r²SCAN+rVV10 gives Ag2SbTe3 (space group Immm, orthorhombic) a theoretical band gap of 0.00 eV.
DFT-HSE06 gives Ca5Pb3Zr8O24 (space group Pmc21, orthorhombic) a theoretical band gap of 4.47 eV.
When LaNbO4 (monoclinic fergusonite, C2/c) is measured, the band gap is 4.35 eV (powder, UV-vis diffuse reflectance). DFT (LDA) gives LaNbO4 (space group Cmc21, orthorhombic) a theoretical band gap of 2.80 eV.
DFT-HSE06 predicts that Sn2CdO2Cl2 (space group C2/m) has a theoretical band gap of 2.91 eV.
DFT-PBEsol predicts that ordered Rb0.5Li0.5Cl (space group P4/nmm, tetragonal) (+0.8% [001] uniaxial strain) has a theoretical band gap of 4.76 eV.
DFT-HSE06 gives NiRu3As8 (space group P2/m) a theoretical band gap of 0.00 eV.
DFT-HSE06 predicts that a random alloy of Zr0.741Te0.259Se2 (space group P-3m1, trigonal) has a theoretical band gap of 1.44 eV.
G0W0 with spin-orbit coupling gives elpasolite Rb2KGaF6 a theoretical band gap of 10.88 eV.
DFT-HSE06 gives Sr2Ag2AsPO8 (space group Amm2, orthorhombic) (-2% [010] uniaxial strain) a theoretical band gap of 3.35 eV.
DFT-HSE06 predicts that Rb3Ba2USe6 (space group C2/m) has a theoretical band gap of 2.20 eV.
DFT-PBEsol gives V3Cu (space group Cmmm) a theoretical band gap of 0.00 eV.
an optimally tuned hybrid with spin-orbit coupling gives Cs4In2S5 (space group P-1) a theoretical band gap of 4.25 eV.
DFT-HSE06 predicts that NH4FeBP2O8(OH) (space group P21/c, monoclinic) has a theoretical band gap of 4.17 eV.
DFT-HSE06 predicts that BaSn(AsO4)2 (space group P-3, trigonal) has a theoretical band gap of 4.79 eV.
DFT-HSE06 gives Fr2PoBr4Cl2 (space group I4/mmm, tetragonal) a theoretical band gap of 3.33 eV.
DFT-HSE06 predicts that Sr3Fe2N4 (space group Pnna, orthorhombic) has a theoretical band gap of 2.29 eV.